Computed values

Mg₄LaSi₃ (P4/mmm, no. 123), constrained to the Mg₄LaGa₃ lattice
functional: DFT-HSE06
calculated band gap: 0.00 eV

CaPb₃/diamond (001) interface
functional: DFT-r2SCAN
interface energy: 4.05 J/m²

C4H12Cu3Mo2N2O10 (P-1)
functional: r2SCAN+U+rVV10
remark: without LO-TO splitting
highest zone-center phonon frequency: 3561 cm-1

wurtzite ZnTe (P63mc), -0.8% biaxial strain in the (10-10) plane
functional: TASK
hole mass (harmonic mean over directions): 0.373 m_e
experiment: unstrained ZnTe (F-43m): hole mass 0.68 m_e

BAl₂P₃ (Immm, no. 71)
functional: HSE03
calculated band gap: 0.00 eV

MgGa2SnAs4 (I-42m), Zn on Ga's site, in the growth that favours it most
functional: r2SCAN+rVV10 with HSE06 band edges
formation energy with Fermi level at valence band top (charge 0): 0.89 eV
formation energy with Fermi level at valence band top (charge -1): 0.92 eV

Ag₂Ga₂Bi (P4/mbm, no. 127)
functional: DFT-r2SCAN
nearest neighbours (Ag–Ga): 2.81 Å
nearest neighbours (Ag–Bi): 3.14 Å

Sn₅SSe₄ (C2/m, no. 12), under an applied pressure of 1.5 GPa
functional: DFT-PBEsol
longest distance from S to its first shell of neighbours: 2.878 Å
change in volume: -2.477 %

Rb2PtH4 (P42/mnm)
functional: DFT-r2SCAN
remark: without LO-TO splitting
highest zone-center phonon frequency: 2074 cm-1

C40 TiSi₂
functional: DFT (LDA)
calculated band gap: 0.00 eV
experiment: TiSi2 (Fddd): band gap 0 eV (a metal, no gap)

Cu₃In₃O₈ (P2₁/c, no. 14), 600 K
functional: DFT-r2SCAN
frequency below which heat is carried (50%): 57 cm-1
frequency below which heat is carried (90%): 149 cm-1

cubic SrTiO3 (Pm-3m), Hf substituting for Sr, 1 in 8
functional: DFT-r2SCAN
remark: doubtful: the moment doesn't fit the electron count, so bands are partly filled on this k-mesh
net spin moment of the cell: 0.667 μB
largest spin moment on one atom: 0.062 μB

SrSi7P10 (P1), Co on Sr's site, in the growth that favours it most
functional: r2SCAN with HSE06 band edges
formation energy with Fermi level in mid gap: 3.20 eV

Rb₂MnS₂ (Ibam, no. 72)
functional: r2SCAN+rVV10 and HSE06
electronic permittivity: 3.55
ionic permittivity: 3.23
refractive index: 1.89
birefringence: 0.150
reflectance below the gap: 0.094
electronic polarisability: 15.8 Å³ per formula unit

HfWRuC (P-6m2)
functional: SCAN
density of states within about 0.2 eV of the Fermi level: 0.424 states/eV per atom

Mg₂PtBi (P4/mmm, no. 123)
functional: DFT-r2SCAN
calculated band gap: 0.00 eV

Ag2Zn0.5Fe0.5SiS4 (Pc), random alloy
functional: DFT-r2SCAN
formation energy: -0.56 eV/atom

Cs₃Ac₃PuO₈ (R-3m, no. 166)
functional: DFT-r2SCAN
formation energy: -2.88 eV/atom

BaCaCuO3 (C2/m), (001) surface, ending in Ba over O, from the bulk band edges
functional: DFT-r2SCAN
remark: The ionisation energy lies outside the usual range, so it may be wrong
surface electron affinity: 0.20 eV

tetragonal TeO₂ (101)/SiO₂ (101) [P4₁2₁2] interface
functional: r2SCAN+rVV10
shortest distance across: 1.60 Å
interface dipole: -2.68 eV

Ba₅Bi₆O₁₈ (R-3, no. 148)
functional: DFT-r2SCAN
density: 7.91 g/cm³
energy above competing phases: 100 meV/atom
cohesive energy: 4.33 eV/atom

NbAuIn₂ (P4/mmm, no. 123)
functional: DFT-PBEsol
lowest optical phonon at the zone centre (negative if imaginary): 78.04 cm⁻¹
resistivity from phonons at 300 K (in the basal plane): 14.77 μΩ cm
resistivity from phonons at 300 K (along c): 12.96 μΩ cm
electron-phonon coupling constant λ: 0.204
electrons' mean free path at 300 K: 16.68 nm

La3NS3 (Pnma)
functional: DFT-r2SCAN
nearest neighbours (La–N): 2.33 Å
nearest neighbours (La–S): 2.89 Å

CuScSnS₃ (Pnma, no. 62)
functional: r2SCAN shifted to the HSE06 gap
calculated onset above band gap: 0.13 eV
onset of direct absorption at 10 per μm: 2.80 eV
direct absorption at 589 nm: 0.00 per μm
efficiency of an ideal solar cell 0.5 μm thick by direct absorption: 11.5 %